r²SCAN+rVV10 predicts that IrGaSe$_{3}$ (Pnma, No. 62) has a shear modulus of elasticity of 20 GPa and a Young's modulus of 52 GPa.
r²SCAN predicts that Co$_{7}$Mn (Fm$\bar{3}$m, No. 225) has a shear modulus of elasticity of 68 GPa.
r²SCAN gives Zr6CuZn5 (Immm) a shear modulus of elasticity of 42.3 GPa, a Young's modulus of 113 GPa, a Poisson's ratio σ of 0.34, a calculated density of 7.13 g/cm³, a bulk modulus (K) of 115 GPa and a universal anisotropy of 1.4.
r²SCAN+U gives double perovskite BaYMn₂O₆ (No. 12) a shear modulus of elasticity of 79.7 GPa, a Young's modulus of 206 GPa, a Poisson's ratio σ of 0.29, a calculated density of 6.18 g/cm³, a bulk modulus (K) of 166 GPa and a universal anisotropy of 0.45.
r²SCAN+rVV10 gives Ag$_{3}$Te$_{2}$ (P$\bar{4}$2$_{1}$m, No. 113) a shear modulus of elasticity of 10 GPa and a Young's modulus of 27 GPa.
r²SCAN predicts that Li2RuNbO6 (Pc) has a shear modulus of elasticity of 88 GPa and a Young's modulus of 216 GPa.
r²SCAN predicts that SnCo$_{2}$La$_{2}$C (Immm, No. 71) has a shear modulus of elasticity of 30.7 GPa, a Young's modulus of 82.3 GPa, a Poisson's ratio σ of 0.34, a calculated density of 7.20 g/cm³, a bulk modulus (K) of 82.9 GPa and a universal anisotropy of 1.3.
r²SCAN+rVV10 predicts that C$_{30}$H$_{34}$O$_{2}$ (P$\bar{1}$, No. 2) has a shear modulus of elasticity of 5.9 GPa, a Young's modulus of 15.1 GPa, a Poisson's ratio σ of 0.29, a calculated density of 1.27 g/cm³, a bulk modulus (K) of 11.6 GPa and a universal anisotropy of 3.1.
r²SCAN+rVV10 predicts that GaSr$_{6}$N$_{2}$ (C2/m, No. 12) has a shear modulus of elasticity of 17.4 GPa, a Young's modulus of 43.9 GPa, a Poisson's ratio σ of 0.26, a calculated density of 3.59 g/cm³, a bulk modulus (K) of 30.5 GPa and a universal anisotropy of 1.5.
r²SCAN gives ZnCu$_{2}$Mg$_{2}$ (C2/c, No. 15) a shear modulus of elasticity of 32.8 GPa, a Young's modulus of 85.8 GPa, a Poisson's ratio σ of 0.31, a calculated density of 5.11 g/cm³, a bulk modulus (K) of 73.3 GPa and a universal anisotropy of 0.61.
r²SCAN+U predicts that RuNiLaSrO$_{6}$ (Pc, No. 7) has a shear modulus of elasticity of 71 GPa and a Young's modulus of 186 GPa.
r²SCAN gives Ag$_{6}$YF$_{12}$ (R$\bar{3}$, No. 148) a shear modulus of elasticity of 12.6 GPa, a Young's modulus of 35.5 GPa, a Poisson's ratio σ of 0.40, a calculated density of 5.52 g/cm³, a bulk modulus (K) of 58.6 GPa and a universal anisotropy of 0.40.
r²SCAN+U predicts that Fe$_{8}$Mn$_{3}$O$_{16}$ (P2, No. 3) has a shear modulus of elasticity of 63 GPa and a Young's modulus of 169 GPa.
r²SCAN+U predicts that FeV$_{2}$P$_{3}$O$_{12}$ (P$\bar{1}$, No. 2) has a shear modulus of elasticity of 51.7 GPa, a Young's modulus of 139 GPa, a Poisson's ratio σ of 0.34, a calculated density of 3.39 g/cm³, a bulk modulus (K) of 144 GPa and a universal anisotropy of 0.59.
r²SCAN predicts that GaMg$_{14}$Ca (Amm2, No. 38) has a shear modulus of elasticity of 15.5 GPa, a Young's modulus of 41.1 GPa, a Poisson's ratio σ of 0.32, a calculated density of 2.03 g/cm³, a bulk modulus (K) of 38.3 GPa and a universal anisotropy of 0.95.
r²SCAN+rVV10 predicts that defect chalcopyrite CdAl2Se4 (I-4) has a shear modulus of elasticity of 21.4 GPa, a Young's modulus of 54.7 GPa, a Poisson's ratio σ of 0.28, a calculated density of 4.48 g/cm³, a bulk modulus (K) of 40.9 GPa and a universal anisotropy of 1.2. When it is measured, the density is 4.54 g/cm³ (tetragonal, chalcopyrite type, calculated from X-ray cell) and the bulk modulus is 52.1 GPa (defect chalcopyrite, second-order Birch-Murnaghan fit, high-pressure X-ray diffraction).
r²SCAN+rVV10 gives InAu$_{4}$Sb$_{3}$ (P$\bar{6}$m2, No. 187) a shear modulus of elasticity of 21 GPa and a Young's modulus of 59 GPa.
r²SCAN predicts that BaHo2CuO5 (Pnma) has a shear modulus of elasticity of 74.7 GPa, a Young's modulus of 190 GPa, a Poisson's ratio σ of 0.27, a calculated density of 8.37 g/cm³, a bulk modulus (K) of 137 GPa and a universal anisotropy of 0.36.
r²SCAN predicts that SrO (P4/mnc, No. 128) has a shear modulus of elasticity of 47 GPa and a Young's modulus of 119 GPa. As measured, SrO (Fm-3m) has a shear modulus of 60.7 GPa (240 K, Hill average of single-crystal elastic constants) and a Young's modulus of 146.9 GPa (240 K, Hill average of single-crystal elastic constants).
r²SCAN gives SnV$_{3}$ (Pm$\bar{3}$n, No. 223) a shear modulus of elasticity of 74.4 GPa, a Young's modulus of 184 GPa, a Poisson's ratio σ of 0.24, a calculated density of 7.10 g/cm³, a bulk modulus (K) of 117 GPa and a universal anisotropy of 0.23.
r²SCAN predicts that Hf2V3Ir (R-3m) has a shear modulus of elasticity of 86.1 GPa, a Young's modulus of 226 GPa, a Poisson's ratio σ of 0.31, a calculated density of 12 g/cm³, a bulk modulus (K) of 197 GPa and a universal anisotropy of 0.18.
r²SCAN+rVV10 gives C8H4Br2O2 (C2/c) a shear modulus of elasticity of 5.3 GPa, a Young's modulus of 14.1 GPa, a Poisson's ratio σ of 0.32, a calculated density of 2.39 g/cm³, a bulk modulus (K) of 12.6 GPa and a universal anisotropy of 2.2.
r²SCAN gives Ta$_{6}$Ca$_{4}$O$_{19}$ (I23, No. 197) a shear modulus of elasticity of 33.1 GPa, a Young's modulus of 89.7 GPa, a Poisson's ratio σ of 0.35, a calculated density of 6.49 g/cm³, a bulk modulus (K) of 103 GPa and a universal anisotropy of 3.4.
r²SCAN predicts that ZnSr$_{2}$F$_{6}$ (P2$_{1}$/c, No. 14) has a shear modulus of elasticity of 22.8 GPa, a Young's modulus of 58.4 GPa, a Poisson's ratio σ of 0.28, a calculated density of 4.42 g/cm³, a bulk modulus (K) of 39.0 GPa and a universal anisotropy of 1.2.
r²SCAN predicts that Zn$_{2}$AuMg$_{5}$ (I4/mcm, No. 140) has a shear modulus of elasticity of 30.2 GPa, a Young's modulus of 77.1 GPa, a Poisson's ratio σ of 0.28, a calculated density of 4.90 g/cm³, a bulk modulus (K) of 56.0 GPa and a universal anisotropy of 0.88.
r²SCAN predicts that β-Cu2V2O7 (C2/c) has a shear modulus of elasticity of 30.3 GPa, a Young's modulus of 80.7 GPa, a Poisson's ratio σ of 0.33, a calculated density of 3.87 g/cm³, a bulk modulus (K) of 70.0 GPa and a universal anisotropy of 2.5. When it is measured, the density is 3.869 g/cm³ (β (ziesite), calculated from X-ray cell) and the bulk modulus is 53.9 GPa (single crystal, single-crystal X-ray diffraction in helium).
r²SCAN gives SrPF$_{7}$ (P$\bar{1}$, No. 2) a shear modulus of elasticity of 13.5 GPa, a Young's modulus of 35.9 GPa, a Poisson's ratio σ of 0.32, a calculated density of 3.56 g/cm³, a bulk modulus (K) of 30.7 GPa and a universal anisotropy of 5.0.
r²SCAN gives AgSrSi$_{2}$ (Cmcm, No. 63) a shear modulus of elasticity of 48.1 GPa, a Young's modulus of 117 GPa, a Poisson's ratio σ of 0.22, a calculated density of 4.93 g/cm³, a bulk modulus (K) of 68.8 GPa and a universal anisotropy of 0.17.
r²SCAN predicts that Cu4AgZn8 (I4/mmm) has a shear modulus of elasticity of 52.3 GPa, a Young's modulus of 135 GPa, a Poisson's ratio σ of 0.29, a calculated density of 8.25 g/cm³, a bulk modulus (K) of 110 GPa and a universal anisotropy of 0.41.
r²SCAN+rVV10 gives Sn$_{4}$PSe$_{3}$ (I4/mmm, No. 139) a shear modulus of elasticity of 27.3 GPa, a Young's modulus of 71.3 GPa, a Poisson's ratio σ of 0.30, a calculated density of 6.10 g/cm³, a bulk modulus (K) of 60.4 GPa and a universal anisotropy of 2.1.
r²SCAN gives Ga$_{4}$Au$_{3}$AgY$_{2}$ (P$\bar{4}$m2, No. 115) a shear modulus of elasticity of 30.2 GPa, a Young's modulus of 82.8 GPa, a Poisson's ratio σ of 0.37, a calculated density of 9.82 g/cm³, a bulk modulus (K) of 107 GPa and a universal anisotropy of 0.32.
r²SCAN predicts that RuFeTiSi (F$\bar{4}$3m, No. 216) has a shear modulus of elasticity of 149 GPa, a Young's modulus of 373 GPa, a Poisson's ratio σ of 0.26, a calculated density of 7.84 g/cm³, a bulk modulus (K) of 254 GPa and a universal anisotropy of 0.03.